orthorhombic EuDyCuS₃ [Pnma, #62] by r2SCAN meta-GGA → formation energy -1.94 eV per atom
monoclinic KPd₂P₂ [C2/m, #12] by r2SCAN meta-GGA → formation energy -0.57 eV per atom
orthorhombic Sr₂SnSe₄ [Ama2, #40] by r2SCAN+rVV10 → formation energy -1.54 eV per atom
cubic ScTiRu₂ [Fm-3m, #225] by r2SCAN meta-GGA → formation energy -0.70 eV per atom
hexagonal CaAgSb [P6₃/mmc, #194] by r2SCAN+rVV10 → formation energy -0.78 eV per atom
trigonal Cu₃PO₄ [P-3m1, #164] by r2SCAN+rVV10 → formation energy -1.29 eV per atom
tetragonal RbMgHF₂ [P4/mmm, #123] by r2SCAN meta-GGA → formation energy -2.45 eV per atom
triclinic CuZn₂(PO₄)₂ [P-1, #2] by r2SCAN meta-GGA → formation energy -2.00 eV per atom
tetragonal LiPuOTe [P4/nmm, #129] by r2SCAN meta-GGA → formation energy -2.24 eV per atom
monoclinic CuNbO₃ [P2₁/c, #14] by r2SCAN meta-GGA → formation energy -2.10 eV per atom
orthorhombic YTiB₄ [Pmma, #51], 2 + 2 superlattice by MS0 (remark: doubtful: it includes the strain energy of another functional's geometry) → formation energy -0.69 eV per atom
monoclinic Sr₂PdSn₃ [Cm, #8] by vdW-DF-cx (remark: doubtful: it includes the strain energy of another functional's geometry) → formation energy -0.70 eV per atom
monoclinic C₁₈H₁₄N₂S₄ [P2₁/c, #14] by r2SCAN+rVV10 → formation energy 0.06 eV per atom
orthorhombic CePN₃ [Cmcm, #63] by r2SCAN meta-GGA → formation energy -1.30 eV per atom
tetragonal LaAg₃₅ [P4/mmm, #123] by r2SCAN meta-GGA → formation energy 0.01 eV per atom
orthorhombic Tl₂Sr₂O₅ [Cmc2₁, #36] by r2SCAN meta-GGA → formation energy -1.83 eV per atom
tetragonal TiZnAl₂ [P4/mmm, #123] by r2SCAN meta-GGA → formation energy -0.42 eV per atom [lab value: TiZnAl2 (alloy, Pm-3m): formation enthalpy -140 kJ/mol (300 K, direct drop calorimetry)]
orthorhombic MnTe₂O₅ [Pbcn, #60] by r2SCAN+U → formation energy -1.43 eV per atom
orthorhombic SrHfO₃ [Pnma, #62] by BLYP → formation energy -3.49 eV per atom [lab value: formation enthalpy -426.26 kcal/mol (298 K)]
orthorhombic La₄Pt₃Ga [Pmm2, #25] by r2SCAN meta-GGA → formation energy -1.10 eV per atom
triclinic K₂AgSbCl₆ [P-1, #2] by r2SCAN+rVV10 → formation energy -1.50 eV per atom
HfCoPt2 [P4/mmm] by r2SCAN meta-GGA → formation energy -0.86 eV per atom
Sn2GeSiO8 [P2/m] by MACE-MPA-0 (machine-learned potential) → formation energy -1.96 eV per atom
tetragonal Nb₅B₂P [I4/mcm, #140] by r2SCAN meta-GGA → formation energy -0.85 eV per atom
C15H6CuN7S [Pmn21] by r2SCAN+rVV10 → formation energy 0.21 eV per atom
hexagonal Ba₃CoN₃ [P6₃/m, #176] by r2SCAN meta-GGA → formation energy -0.62 eV per atom
tetragonal Be₂SnSiAs₄ [I-4, #82] by r2SCAN meta-GGA → formation energy -0.26 eV per atom
HgCd4 [I4/mmm] by r2SCAN meta-GGA → formation energy 0.00 eV per atom
trigonal MgZrPd₂Zn₂ [P-3m1, #164] by r2SCAN meta-GGA → formation energy -0.49 eV per atom
monoclinic Sr₂CdO₂Br₂ [C2/m, #12] by r2SCAN meta-GGA → formation energy -2.29 eV per atom
triclinic La₄Se₅S [P-1, #2] by DFT (PBEsol) → formation energy -1.92 eV per atom
AgCuFeCrO4 [Pmm2] by r2SCAN+U → formation energy -1.44 eV per atom